{"compound": "Co (cobalt)", "space_group": "Pm-3n, #223", "method": "HSE06", "atomic volume [Å3/atom]": 11.8, "experiment": "Co (Fm-3m): volume = 11.13 Å³/atom (diffraction)"}
{"compound": "Y3Sc3Al2N8", "space_group": "R3m, #160", "system": "under uniaxial strain of -1.5% in the [1-100] direction", "method": "r²SCAN", "atomic volume [Å3/atom]": 11.7}
{"compound": "K2PdC2", "space_group": "P-3m1, #164", "method": "r²SCAN", "atomic volume [Å3/atom]": 23.8}
{"compound": "TiN (titanium mononitride)", "space_group": "P6_3/mmc, #194", "method": "r²SCAN", "atomic volume [Å3/atom]": 11.1, "experiment": "TiN (Fm-3m): volume = 9.51 Å³/atom (diffraction)"}
{"compound": "Hf2NbTl", "space_group": "Cmcm", "method": "HISS", "atomic volume [Å3/atom]": 20.9}
{"compound": "La3Fe", "space_group": "Pnma, #62", "method": "r²SCAN", "atomic volume [Å3/atom]": 30.8}
{"compound": "C15 TaV2", "space_group": "Fd-3m", "system": "-1.6% biaxial strain in the (111) plane", "method": "r²SCAN+D3(BJ)-ATM", "atomic volume [Å3/atom]": 14.6, "experiment": "unstrained TaV2 (Fd-3m): volume = 15.29 Å³/atom (diffraction)"}
{"compound": "SrFeGe2", "space_group": "P2_1/m, #11", "method": "r²SCAN", "atomic volume [Å3/atom]": 20.9}
{"compound": "La3AlO", "space_group": "Pm-3m, #221", "method": "mBEEF", "atomic volume [Å3/atom]": 25.2}
{"compound": "CdZn2HgSe3Te", "space_group": "Cm, #8", "system": "Cm atomic arrangement with 50% mixed pairs", "method": "Stillinger-Weber (force field)", "atomic volume [Å3/atom]": 26.7}
{"compound": "AgFeSnSe4", "space_group": "Imma, #74", "system": "biaxially strained by +1% in the (001) plane", "method": "SevenNet-0 (machine-learned potential)", "atomic volume [Å3/atom]": 23.3}
{"compound": "Au5In4Ge", "space_group": "P1, #1", "method": "r²SCAN", "atomic volume [Å3/atom]": 21.3}
{"compound": "MgIn5S8", "space_group": "F-43m", "method": "r²SCAN", "atomic volume [Å3/atom]": 23.2}
{"compound": "Cu2Al2TeSeS2", "space_group": "P1, #1", "method": "PBEsol", "atomic volume [Å3/atom]": 20.9}
{"compound": "Nb3S4", "space_group": "P63/m", "method": "r²SCAN", "atomic volume [Å3/atom]": 19.5}
{"compound": "HfCuGa", "space_group": "P6_3mc, #186", "method": "MS2", "atomic volume [Å3/atom]": 15.8}
{"compound": "ZrSnGe2", "space_group": "C2/m", "method": "r²SCAN", "atomic volume [Å3/atom]": 20.8}
{"compound": "Y2Ni4Ga3Al", "space_group": "P-4m2, #115", "method": "r²SCAN", "atomic volume [Å3/atom]": 16.0}
{"compound": "CuHPO4 (copper(II) hydrogen phosphate)", "space_group": "R-3, #148", "method": "r²SCAN", "atomic volume [Å3/atom]": 11.8, "experiment": "volume = 11.81 Å³/atom (183 K, diffraction)"}
{"compound": "La2PSe", "space_group": "R-3m, #166", "method": "r²SCAN+D3(BJ)-ATM", "atomic volume [Å3/atom]": 27.9}
{"compound": "Ti4CuZn", "space_group": "P4/mmm, #123", "method": "r²SCAN", "atomic volume [Å3/atom]": 15.6}
{"compound": "CoPd3Ge2", "space_group": "P3m1, #156", "method": "PET-OMat-S (machine-learned potential)", "atomic volume [Å3/atom]": 14.7}
{"compound": "Cd4MgBeS2Se4", "space_group": "Cm", "method": "HSE06", "atomic volume [Å3/atom]": 25.2}
{"compound": "FePtSb6", "space_group": "C2/m, #12", "method": "r²SCAN", "atomic volume [Å3/atom]": 24.6}
{"compound": "AcGeSbO6", "space_group": "P-31c, #163", "method": "r²SCAN", "atomic volume [Å3/atom]": 13.9}
{"compound": "CrMnPt6", "space_group": "P4/mmm, #123", "system": "biaxially strained by +2% in the (110) plane", "method": "SevenNet-0 (machine-learned potential)", "atomic volume [Å3/atom]": 15.5}
{"compound": "Sr3CaPt2Pd", "space_group": "R3m, #160", "method": "PBEsol", "atomic volume [Å3/atom]": 26.3}
{"compound": "KNaLi2Be4P4", "space_group": "C2/m, #12", "method": "r²SCAN", "atomic volume [Å3/atom]": 16.5}
{"compound": "Ta3Mn3Ir3Al2Tl", "space_group": "Imm2, #44", "system": "biaxially strained by -2.25% in the (001) plane", "method": "PBEsol", "atomic volume [Å3/atom]": 14.1}
{"compound": "KSrSb", "space_group": "P63/mmc", "method": "PBEsol", "atomic volume [Å3/atom]": 34.1}
{"compound": "Mg2Cu5Zn", "space_group": "P4/mmm", "method": "r²SCAN", "atomic volume [Å3/atom]": 13.2}
{"compound": "Pu2SOH2", "space_group": "P-4m2, #115", "method": "SevenNet-l3i5 (machine-learned potential)", "atomic volume [Å3/atom]": 15.8}